Within PBEsol+DMFT, NbP4Ta [P1, #1] is found to have an electronic specific heat coefficient of 0.552 mJ/(mol K²). CoPd4Ru3Si4 [I-42m, #121] was studied in PBEsol+DMFT, where its electronic specific heat coefficient equals 45.28 mJ/(mol K²). Within PBEsol+DMFT, cubic perovskite BaNbO3 (biaxially strained by +2% in the (110) plane) is found to have an electronic specific heat coefficient of 4.760 mJ/(mol K²). Within PBEsol+DMFT, Au2CoNi2 [I4mm, #107] is found to have an electronic specific heat coefficient of 84.00 mJ/(mol K²). Within PBEsol+DMFT, HfRuPdGa [I-4m2] is found to have an electronic specific heat coefficient of 2.640 mJ/(mol K²). Within PBEsol+DMFT, MoTaW2 [Immm, #71] is found to have an electronic specific heat coefficient of 3.748 mJ/(mol K²). Within PBEsol+DMFT, Co3PdTi4 [C2/m, #12] is found to have an electronic specific heat coefficient of 34.920 mJ/(mol K²). Within PBEsol+DMFT, a (1 1 0)-oriented surface of Al2Co3Si [P4/mmm, #123] (t_film = 5.9 Å) is found to have an electronic specific heat coefficient of 12.216 mJ/(mol K²). Within PBEsol+DMFT, O6PdPt2Rh3 [C2/m, #12] is found to have an electronic specific heat coefficient of 4.87 mJ/(mol K²). Within PBEsol+DMFT, PSTi [Immm, #71] is found to have an electronic specific heat coefficient of 0.927 mJ/(mol K²). Experiment gives MoP (P-6m2) a Sommerfeld coefficient of 2.38 mJ/(mol K²) (from the heat capacity, on a single crystal). Within PBEsol+DMFT, MoP [P-6m2, #187] (under +3.6% shear between [11-20] and [0001]) is found to have an electronic specific heat coefficient of 2.000 mJ/(mol K²). NbSe5W [P21/m, #11] was studied in PBEsol+DMFT, where its electronic specific heat coefficient equals 3.052 mJ/(mol K²). Within PBEsol+DMFT, a (1 1 0)-oriented surface of AgNiSc2 [P4/mmm, #123] (t_film = 4.5 Å) (remark: doubtful: the k-mesh, or the interpolation on it, may be too coarse) is found to have an electronic specific heat coefficient of 7.924 mJ/(mol K²). MgNi8 [I4/mmm, #139] was studied in PBEsol+DMFT, where its electronic specific heat coefficient equals 116.37 mJ/(mol K²). Within PBEsol+DMFT, a (110) film of Co2PtAl3 (about 8 Å thick (on the ordered crystal's own axes)) is found to have an electronic specific heat coefficient of 20.112 mJ/(mol K²). Ti2Cu3 [P4/nmm] (+2.25% shear strain between [100] and [001]) was studied in PBEsol+DMFT, where its electronic specific heat coefficient equals 12.295 mJ/(mol K²).